NaScP2S6 (Fdd2, no. 43), at 600 K by r2SCAN meta-GGA -> lattice thermal conductivity 0.72 W/(m K), isotopically pure lattice thermal conductivity 0.72 W/(m K), lattice thermal conductivity in 100 nm grains 0.67 W/(m K), lattice thermal diffusivity 0.46 mm²/s, isochoric heat capacity 1.56 MJ/(m³ K), heat capacity weighted anharmonic linewidth percent of frequency 6.9
RbSnIO6 (P6322, no. 182), at 300 K by r2SCAN meta-GGA -> lattice thermal conductivity (a) 6.5 W/(m K), lattice thermal conductivity (b) 6.5 W/(m K), lattice thermal conductivity (c) 1.2 W/(m K)
AuSc3O6 (P-1, no. 2), at 300 K by r2SCAN meta-GGA -> lattice thermal conductivity 7.5 W/(m K), isotopically pure lattice thermal conductivity 7.5 W/(m K), lattice thermal conductivity in 100 nm grains 4.9 W/(m K), lattice thermal diffusivity 2.7 mm²/s, isochoric heat capacity 2.76 MJ/(m³ K), heat capacity weighted anharmonic linewidth percent of frequency 2.4
Al5O3N3 (Pmm2, no. 25), at 600 K by r2SCAN meta-GGA -> lattice thermal conductivity 33 W/(m K), isotopically pure lattice thermal conductivity 33 W/(m K), lattice thermal conductivity in 100 nm grains 21 W/(m K), lattice thermal diffusivity 10 mm²/s, isochoric heat capacity 3.19 MJ/(m³ K), heat capacity weighted anharmonic linewidth percent of frequency 0.79
Zn3SeS2 (Cc, no. 9), at 600 K by r2SCAN meta-GGA -> lattice thermal conductivity 7.8 W/(m K), isotopically pure lattice thermal conductivity 7.9 W/(m K), lattice thermal conductivity in 100 nm grains 3.9 W/(m K), lattice thermal diffusivity 4.0 mm²/s, isochoric heat capacity 1.97 MJ/(m³ K), heat capacity weighted anharmonic linewidth percent of frequency 3.6
Zr2Br3Cl3 (P-62m), at 300 K by r2SCAN+rVV10 -> lattice thermal conductivity (a) 0.54 W/(m K), lattice thermal conductivity (b) 0.54 W/(m K), lattice thermal conductivity (c) 5.5 W/(m K)
BaSrZnS3 (Pnma, no. 62), at 300 K by r2SCAN+rVV10 -> lattice thermal conductivity 2.5 W/(m K), isotopically pure lattice thermal conductivity 2.6 W/(m K), lattice thermal conductivity in 100 nm grains 1.8 W/(m K), lattice thermal diffusivity 1.6 mm²/s, isochoric heat capacity 1.57 MJ/(m³ K), heat capacity weighted anharmonic linewidth percent of frequency 1.7
PdAu2F8 (P21/c), at 300 K by r2SCAN meta-GGA -> lattice thermal conductivity 2.0 W/(m K), isotopically pure lattice thermal conductivity 2.0 W/(m K), lattice thermal conductivity in 100 nm grains 1.7 W/(m K), lattice thermal diffusivity 0.84 mm²/s, isochoric heat capacity 2.43 MJ/(m³ K), heat capacity weighted anharmonic linewidth percent of frequency 2.7
MgGa2SiN4 (I-42m, no. 121), at 600 K by r2SCAN meta-GGA -> lattice thermal conductivity (a) 37 W/(m K), lattice thermal conductivity (b) 37 W/(m K), lattice thermal conductivity (c) 33 W/(m K)
CuCo2O4 (Imma), at 600 K by r2SCAN+U -> lattice thermal conductivity 18 W/(m K), isotopically pure lattice thermal conductivity 18 W/(m K), lattice thermal conductivity in 100 nm grains 10 W/(m K), lattice thermal diffusivity 4.6 mm²/s, isochoric heat capacity 3.89 MJ/(m³ K), heat capacity weighted anharmonic linewidth percent of frequency 1.3
manganese thiophosphate (MnPS3) (R-3, no. 148), at 300 K by r2SCAN+rVV10 -> lattice thermal conductivity (a) 6.2 W/(m K), lattice thermal conductivity (b) 6.2 W/(m K), lattice thermal conductivity (c) 1.6 W/(m K); vs lab value: MnPS3 (C2/m): thermal conductivity = 6.3 W/(m K) (single crystal, in the basal plane, 300 K, time-resolved magneto-optical Kerr effect), thermal conductivity = 1.1 W/(m K) (single crystal, along c, 300 K, time-resolved magneto-optical Kerr effect)
vanadium(II) selenide (VSe) (P63/mmc, no. 194), at 300 K by r2SCAN meta-GGA -> lattice thermal conductivity (a) 15 W/(m K), lattice thermal conductivity (b) 15 W/(m K), lattice thermal conductivity (c) 24 W/(m K)
Ba4Ta2WO12 (R3m), at 600 K by r2SCAN meta-GGA -> lattice thermal conductivity (a) 2.1 W/(m K), lattice thermal conductivity (b) 2.1 W/(m K), lattice thermal conductivity (c) 1.3 W/(m K)
SrS3 (P-421m), at 300 K by r2SCAN meta-GGA -> lattice thermal conductivity 1.5 W/(m K), isotopically pure lattice thermal conductivity 1.5 W/(m K), lattice thermal conductivity in 100 nm grains 1.2 W/(m K), lattice thermal diffusivity 0.90 mm²/s, isochoric heat capacity 1.67 MJ/(m³ K), heat capacity weighted anharmonic linewidth percent of frequency 4.2
BaV2O2F8 (P-1, no. 2), at 300 K by r2SCAN+rVV10 -> lattice thermal conductivity 1.6 W/(m K), isotopically pure lattice thermal conductivity 1.6 W/(m K), lattice thermal conductivity in 100 nm grains 1.4 W/(m K), lattice thermal diffusivity 0.63 mm²/s, isochoric heat capacity 2.51 MJ/(m³ K), heat capacity weighted anharmonic linewidth percent of frequency 3.2
SrGa2(P2O7)2 (P-1, no. 2), at 600 K by r2SCAN meta-GGA -> lattice thermal conductivity (a) 1.9 W/(m K), lattice thermal conductivity (b) 2.0 W/(m K), lattice thermal conductivity (c) 1.6 W/(m K)
elpasolite Cs2KCrF6, at 300 K by r2SCAN+U -> lattice thermal conductivity 1.3 W/(m K), isotopically pure lattice thermal conductivity 1.3 W/(m K), lattice thermal conductivity in 100 nm grains 1.0 W/(m K), lattice thermal diffusivity 0.62 mm²/s, isochoric heat capacity 2.02 MJ/(m³ K), heat capacity weighted anharmonic linewidth percent of frequency 6.8
CuAsSe (Pbcn, no. 60), at 300 K by r2SCAN meta-GGA -> lattice thermal conductivity (a) 3.7 W/(m K), lattice thermal conductivity (b) 3.7 W/(m K), lattice thermal conductivity (c) 3.8 W/(m K)
Ga2Te3 (I41md), at 600 K by r2SCAN+rVV10 -> lattice thermal conductivity 0.62 W/(m K), isotopically pure lattice thermal conductivity 0.63 W/(m K), lattice thermal conductivity in 100 nm grains 0.49 W/(m K), lattice thermal diffusivity 0.53 mm²/s, isochoric heat capacity 1.18 MJ/(m³ K), heat capacity weighted anharmonic linewidth percent of frequency 6.1
double perovskite CaMnTi2O6 (P42mc, no. 105), at 600 K by r2SCAN+U -> lattice thermal conductivity 2.6 W/(m K), isotopically pure lattice thermal conductivity 2.6 W/(m K), lattice thermal conductivity in 100 nm grains 2.4 W/(m K), lattice thermal diffusivity 0.72 mm²/s, isochoric heat capacity 3.57 MJ/(m³ K), heat capacity weighted anharmonic linewidth percent of frequency 7.6
CoMnSe2 (P-4m2), at 300 K by r2SCAN+rVV10 -> lattice thermal conductivity (a) 5.3 W/(m K), lattice thermal conductivity (b) 5.3 W/(m K), lattice thermal conductivity (c) 1.2 W/(m K)
M'-fergusonite holmium orthotantalate, at 600 K by r2SCAN meta-GGA -> lattice thermal conductivity (a) 4.0 W/(m K), lattice thermal conductivity (b) 2.6 W/(m K), lattice thermal conductivity (c) 4.0 W/(m K)
Sr2CaO3 (P-3m1, no. 164), at 300 K by r2SCAN meta-GGA -> lattice thermal conductivity 7.5 W/(m K), isotopically pure lattice thermal conductivity 7.6 W/(m K), lattice thermal conductivity in 100 nm grains 4.9 W/(m K), lattice thermal diffusivity 3.3 mm²/s, isochoric heat capacity 2.28 MJ/(m³ K), heat capacity weighted anharmonic linewidth percent of frequency 2.6